Computed values

compound, symmetry, system, functional, remark, result, measured
Ir4CuPt3, No. 42, -, DFT-LDA, -, density of states within about 0.2 eV of the Fermi energy 1.274 states/eV per atom, -
CaLaZn4, No. 44, -, r2SCAN meta-GGA, -, imaginary dielectric function ε2 (interband only) at 0.5 eV 77; imaginary dielectric function ε2 (interband only) at 0.75 eV 58; imaginary dielectric function ε2 (interband only) at 1 eV 37; imaginary dielectric function ε2 (interband only) at 1.25 eV 32; imaginary dielectric function ε2 (interband only) at 1.5 eV 33; imaginary dielectric function ε2 (interband only) at 2 eV 16, -
NbS3-I, P-1, -, HSE06 hybrid DFT, -, computed lowest direct bandgap 1.40 eV; computed band gap with SOC 1.09 eV, "band gap 1.0 eV (photoconduction edge); NbS3 (type II, P21/m): band gap 0.38 eV (Peierls (CDW) gap 2Δ, below the Peierls transition, resistivity)"
Cs8Ta6O19, No. 87, -, r2SCAN meta-GGA, -, linear pressure coefficient of Eg 257 meV/GPa; computed band gap volume deformation potential -6.50 eV; bulk modulus (K) 25.3 GPa, -
CuAl2O4, Fd-3m, -, optB86b-vdW, -, formation energy per atom -2.44 eV/atom, formation enthalpy -1823 kJ/mol (298 K)
BaLaTe4, No. 12, -, r²SCAN+rVV10, -, shortest Te–Te bond length 2.77 Å; NN La–Te separation 3.23 Å; NN Ba–Te separation 3.42 Å, -
ZrScFe7, No. 8, -, v2-sregTM, -, magnetic moment per atom 1.61 μ_B/atom, -
CuAl8, I4/mmm, -, r2SCAN meta-GGA, -, bulk elastic modulus 100 GPa, -
NpSb (001), No. 225, film 15.3 angstroms in thickness, r2SCAN meta-GGA, -, WF 3.91 eV, -
C16H20CuN14, No. 2, -, r²SCAN+rVV10, -, onset of opposite-spin states below the top of the valence band 0.15 eV; energy separation between the spin-up and spin-down conduction band minima 0.73 eV, -
cubic Co3Se4, -, -, DFT (PBEsol), -, bulk elastic modulus 129 GPa, -
amorphous In35Mg29Sn23Hf13 oxide, -, -, r²SCAN+rVV10, a learned potential made the glass, amorphous limit of thermal conductivity (Cahill–Pohl) at 300 K 0.98 W/m·K; high-temperature minimum thermal conductivity (Cahill model) 1.1 W/m·K; P-wave velocity VP 5.24 km s⁻¹; transverse speed of sound 2.73 km s⁻¹, -